First-principles data

At the the RPA on the volume (on PBEsol's orbitals) level, Li2PtF6 (P42/mnm) shows a volume by the RPA of 10.92 Å³ per atom. In experiments on it, the volume is 10.93 Å³/atom (150 K, diffraction).

At the r²SCAN level, cesium indium fluoride (Cs2InF5) (P4/mmm) shows an electronic permittivity of 2.04, a lowest optical vibration at Γ of 43 cm⁻¹ and a highest vibration at Γ, with the longitudinal shift of 519 cm⁻¹.

According to r2SCAN+rVV10, ZrIBr (P21/m) has an energy of formation of -1.25 eV per atom.

At the PBEsol level, CdZnSSe (Cm) shows an energy of formation of -0.65 eV per atom.